Calculated properties

Formula	Symmetry	System	Functional	Electron effective mass [mₑ]	measured
GaInO3	Cmc2_1	+2% (010) biaxial strain	LAK	0.25	-
V2MoO8	Cmm2	+1.5% uniaxial strain along [100]	GGA-PBEsol	0.85	-
K2Ni2ZrS4	P-1	-	r²SCAN	0.59	-
Rb5I3Br2	C2/m	-	r2SCAN+rVV10	0.37	-
ordered In0.5Al0.5P0.5As0.5	P3m1	-	HSE	0.14	-
PtSSn	P2_13	-	r²SCAN	1.60	-
CaLi2Na2P2	R-3m	-	GGA-PBEsol	0.45	-
(NH4)2Mn(H2P2O7)2·2H2O	P-1	-	r2SCAN+U+rVV10	0.51	-
Pb3CdSeTe3	Cm	+2% biaxial strain in the (001) plane	GLLB-SC	0.22	-
CaCl6CrNa	P-31c	-	r2SCAN+U+rVV10	15.00	-
Mg3SeTe5Zn3	P3m1	-	GGA-PBEsol	0.19	-
O2SSeTe2	Pm	+2% (001) biaxial strain	r2SCAN+D3(BJ)	0.27	-
wurtzite GaN	P63mc	-	r²SCAN	0.18	electron mass = 0.2 m_e (wurtzite)
K2EuSiSe5	P21/c	-	r2SCAN+rVV10	1.80	-
CaLi4P2	R-3m	-	GGA-PBEsol	0.42	-
2H-Te2W	P6_3/mmc	-	r2SCAN+rVV10	0.46	-